[HSE06 + spin-orbit coupling] orthorhombic magnesium silicon nitride, p-type conduction: thermoelectric power (TEP) at 600 K with doping of 1e+18 per cubic centimetre = 734 μV K⁻¹, thermoelectric power (TEP) at 600 K with doping of 1e+19 per cubic centimetre = 536 μV K⁻¹, thermoelectric power (TEP) at 600 K with doping of 1e+20 per cubic centimetre = 339 μV K⁻¹, thermoelectric power (TEP) at 600 K with doping of 1e+21 per cubic centimetre = 157 μV K⁻¹
[SCAN] delta-molybdenum mononitride (P63mc): atomic volume = 10 Å3/atom [lab value: volume 10.01 Å³/atom (diffraction)]
[r²SCAN] Pd6SnTe2 (I4mm): bare intraband plasma frequency ħω_p = 3.46 eV, unscreened plasma energy (minimum over polarisation directions) = 1.81 eV, energy of the lowest-lying plasmon = 14.36 eV, Q_LSP (−ε′/ε″) at 633 nm = 0.50, absorptance averaged over the solar spectrum in the opaque limit = 37 %, daylight transmittance of a 10 nm film = 26 %
[r²SCAN] Sr2MgCuZn2 (Ibam): colour parameter L* = 84, a* = -1, b* coordinate in CIELAB colour space = -1, chroma in the CIE L*a*b* colour space = 2
[SevenNet-l3i5 (machine-learned potential)] MoRu2Ni (P-6m2), at 3 GPa: atomic volume = 14 Å3/atom
[HSE06] ordered Sc0.5In0.5N (Pm), gallium dopant on an indium site (GaIn) (site 1 of 3), site fraction 1/6: calculated largest spacing between adjacent energy levels near the Fermi level = 2.506 eV, calculated energy gap between occupied and unoccupied states = 2.506 eV
[r2SCAN shifted to the HSE06 gap] CsRb3Cd2Pb2 (Pm): n_∞ = 3.49, electronic dielectric constant = 12.1, real part of the complex refractive index at 589 nm = 3.40, long-wavelength Δn = 0.780, birefringence at 589 nm = 1.736, threshold energy for direct absorption of 1 per micrometer = 0.74 eV
[r2SCAN+rVV10] C15H13NO5 (P1): convex hull distance ΔE_hull = 308 meV atom⁻¹, crystal binding energy relative to isolated atoms = 5.06 eV/atom, calculated density = 1.55 g cm⁻³
[r²SCAN] TaPd (P4/nmm), under biaxial strain of +3% in the (001) plane, other dimensions fixed: wavenumber of the lowest-lying optical phonon at the Brillouin zone centre (negative if imaginary) = 119.0 cm^-1
[r²SCAN] Li2Sc2NpS6 (C2/m): net magnetization = 0.0 μ_B/atom
[r2SCAN+rVV10] C7H10F6O3 (P21): elastic stiffness constant C46 = 1.2 GPa
[r²SCAN] Pd2Te2Se (P21/m): bare intraband plasma frequency ħω_p = 4.00 eV, unscreened plasma energy (minimum over polarisation directions) = 3.55 eV, energy of the lowest-lying plasmon = 17.55 eV, Q_LSP (−ε′/ε″) at 633 nm = 0.55, absorptance averaged over the solar spectrum in the opaque limit = 33 %, daylight transmittance of a 10 nm film = 27 %
[r2SCAN+rVV10] ML Bi2Se3 supported on Ni(100) (remark: the sheet didn't stay whole): unrelaxed separation energy per unit area = 4.43 J m⁻², interlayer distance = 1.56 Å, contact work function = 5.02 eV, VL shift on addition of the two-dimensional layer = -0.0784 eV
[r²SCAN] Sc11Ni4Cu9 (Cmmm): scandium 3d occupation number per atom = 2.0, centroid of the occupied Sc 3d PDOS (E_F = 0) = -1.98 eV, nickel 3d occupation number per atom = 8.9, centroid of the occupied Ni 3d PDOS (E_F = 0) = -2.19 eV, copper 3d occupation number per atom = 9.7, centroid of the occupied Cu 3d PDOS (E_F = 0) = -3.24 eV
[r²SCAN] ordered Hf0.5Ti0.5N (P63/mmc): elastic stiffness constant C11 = 531 GPa, elastic stiffness constant C12 = 138 GPa, elastic stiffness constant C13 = 125 GPa, elastic stiffness constant C33 = 556 GPa, elastic stiffness constant C44 = 169 GPa
[r²SCAN] YAg8 (I4/mmm): orbital-resolved DOS at E_F for Y 4d (eV⁻¹ per Y atom) = 0.85, orbital-resolved DOS at E_F for Ag 4d (eV⁻¹ per Ag atom) = 0.040
[r2SCAN+rVV10] TaBSe (R-3m) (remark: metallic, and in good metals electrons carry most of the heat): B/G = 1.50, longitudinal acoustic velocity = 3.87 km/s, shear-wave speed c_s = 2.30 km/s, mean sound speed = 2.55 km/s, Θ_D = 307 K, minimum lattice contribution to the thermal conductivity = 0.77 W m⁻¹ K⁻¹
[r2SCAN+rVV10 shifted to the HSE06 gap] Rb3Se2S (P-62m): calculated onset–gap separation (E_onset − E_gap) = 1.98 eV, threshold energy for direct absorption of 10 per micrometer = 4.59 eV, optical absorption coefficient for vertical transitions at a wavelength of 589 nm = 0.00 per μm, ideal solar cell efficiency for a 0.5 μm thick absorber with direct absorption only = 6.4 %
[r2SCAN+rVV10] Rb2NaMgBr5 (Cmc21): principal component of the electric field gradient at the sodium site = -1.26 ×10²¹ V/m², (V_xx − V_yy)/V_zz at the Na site = 0.76, abs(C_Q) for Na = 3.17 MHz, highest NQR transition frequency for Na = 1.73 MHz, principal component of the electric field gradient at the magnesium site = -0.89 ×10²¹ V/m², (V_xx − V_yy)/V_zz at the Mg site = 0.65
[r2SCAN+rVV10] Tl3Ce3InS8 (R-3m): DOS at the Fermi level (SOC included) = 0.99 per eV per atom
[r2SCAN+rVV10] Tl3Cr2PuSe6 (C2/m): ħω_p = 0.68 eV, Fermi-surface rms average of v_F = 2.62 ×10⁵ m/s, ρ·λ = 294 ×10⁻¹⁶ Ω m², lowest Drude plasma frequency = 0.60 eV, plasma frequency along the direction where it is highest = 0.76 eV, resistivity–mean free path product along the best axis = 263 ×10⁻¹⁶ Ω m²
[r2SCAN+D3(BJ)] BiSb3Te6 (Pm): wavenumber of the lowest-lying optical phonon at the Brillouin zone centre (negative if imaginary) = 35.76 cm^-1
[HSE06, corrected for spin-orbit coupling] α-BiB3O6 (C2): calculated minimum vertical gap between the valence and conduction bands = 5.07 eV
[r²SCAN] Y5AlS4 (I4/m): distance between the nearest yttrium and sulfur atoms = 2.79 Å, distance between the nearest yttrium and aluminum atoms = 2.81 Å